Simulation summary

Crystal	Space group	System	observed	Method	Result
perfluoromethane phase II	-	-	a = 8.435, b = 4.32, c = 8.48 Å (diffraction, on the paper's own axes)	HSE06+D3	unit cell dimension a 8.475 Å; cell length b 4.284 Å; c 8.363 Å; crystallographic density Dx 2.212 g/cm3; average nearest-neighbor distance 1.325 Å; angle β between the conventional lattice vectors a and c 119.5 degrees
paramontroseite vanadium(IV) oxide	-	-	a = 9.39, b = 2.93, c = 4.89 Å (diffraction, on the paper's own axes), density = 4 g/cm³ (paramontroseite, orthorhombic)	DFT-r2SCAN	unit cell dimension a 9.284 Å; cell length b 2.835 Å; c 4.808 Å; crystallographic density Dx 4.354 g/cm3; average nearest-neighbor distance 1.845 Å; average distance between V and its 6 nearest neighbours 1.929 Å
rocksalt ytterbium(II) telluride	-	-	a = 6.34 Å (NaCl type)	rev-vdW-DF2	unit cell dimension a 6.231 Å
monoclinic Pb2VO2(SeO3)2Cl	P2_1	-	a = 8.333, b = 5.317, c = 10.71 Å (single crystal, 293 K, single-crystal X-ray diffraction, on the paper's own axes)	DFT-r2SCAN	unit cell dimension a 8.404 Å; cell length b 5.297 Å; c 10.774 Å; β 112.11 degrees
stannite Cu2HgSnSe4	I-42m	-2% biaxial strain in the (001) plane	unstrained Cu2HgSnSe4 (tetragonal, I-42m): a = 5.829, c = 11.418 Å (XRD), density = 6.514 g/cm³ (calculated from X-ray lattice parameters)	DFT-r2SCAN	unit cell dimension a 5.751 Å; c 11.79 Å; crystallographic density Dx 6.492 g/cm3; average nearest-neighbor distance 2.461 Å; shortest Cu–neighbor distance in the first coordination shell 2.406 Å; largest Cu–ligand distance in the first coordination shell 2.406 Å
tetragonal LaIr2Ga2	I4/mmm	-	-	DFT-PBEsol	unit cell dimension a 4.260 Å; c 10.11 Å; crystallographic density Dx 11.99 g/cm3; average nearest-neighbor distance 2.629 Å
orthorhombic BeZn7Te8	Amm2	In replacing Zn (site 1 of 4), 1 in 14	-	DFT-r2SCAN	unit cell dimension a 8.624 Å; cell length b 8.651 Å; c 12.22 Å; mean dopant–neighbour distance over the 4 closest atoms 2.898 Å; per-atom volume change ΔV/V0 2.563 %
monoclinic P2Se5 (diphosphorus pentaselenide)	P2_1/c	-	-	r²SCANh	unit cell dimension a 7.072 Å; cell length b 21.255 Å; c 6.007 Å; β 114.28 degrees